First-principles data

We ran r2SCAN+rVV10 on NbSeS (Pnma, No. 62) and found that its mean atomic volume is 21.1 Å3/atom. When C₂H₄O (P2₁/c, No. 14) is calculated with r2SCAN+rVV10, the mean atomic volume is 8.2 Å3/atom. When it is measured, the volume is 8.99 Å³/atom (100 K, diffraction). When Pt₂CuAl (Cmmm, No. 65) is calculated with r2SCAN, the mean atomic volume is 13.8 Å3/atom. When La₂Rh₂PdSi₃ (Amm2, No. 38) is calculated with r2SCAN, the mean atomic volume is 19.1 Å3/atom. When ordered ScIr₂Sn₀.₅Ge₀.₅ (P4/nmm, No. 129) (SL with (m, n) = (2, 2)) is calculated with SevenNet-0 (machine-learned potential), the mean atomic volume is 16.1 Å3/atom. We ran r2SCAN+rVV10 on Ni(SH)Br (Pmn2₁, No. 31) and found that its mean atomic volume is 15.8 Å3/atom. We ran r2SCAN on Pd₁₃Au₃ (Amm2, No. 38) and found that its mean atomic volume is 15.4 Å3/atom. We ran r2SCAN on rhombohedral Ba₂BiSbO₆ and found that its mean atomic volume is 15.7 Å3/atom. Experimentally, Ba2BiSbO6 (R-3) has a volume of 15.66 Å³/atom (diffraction). When NaCaAsO4 (Pnma) is calculated with r2SCAN, the mean atomic volume is 14.2 Å3/atom. As measured, it has a volume of 14.32 Å³/atom (173 K, diffraction). When IrCuSn₂ (P3̄m1, No. 164) is calculated with r2SCAN, the mean atomic volume is 19.2 Å3/atom. We ran SevenNet-l3i5 (machine-learned potential) on CaScAl₄ (Pmma, No. 51) and found that its mean atomic volume is 19.8 Å3/atom. When magnesium chromate (Cmcm, No. 63) is calculated with r2SCAN+U, the mean atomic volume is 12.1 Å3/atom. Experimentally, it has a volume of 11.78 Å³/atom (diffraction). When Pd₅GaSe (P4/mmm, No. 123) is calculated with r2SCAN, the mean atomic volume is 15.8 Å3/atom. We ran MACE-MPA-0 (machine-learned potential) on HfZrB (P2/m, No. 10) (+1.6% isotropic strain within the (001) plane) and found that its mean atomic volume is 16.9 Å3/atom. When VMnGa (I4mm, No. 107) is calculated with r2SCAN, the mean atomic volume is 12.5 Å3/atom. We ran r2SCAN+D4 on ordered Zn₀.₂₅Cd₀.₇₅S₀.₇₅Se₀.₂₅ (P3m1, No. 156) (under an applied pressure of 1 GPa) and found that its mean atomic volume is 24.0 Å3/atom.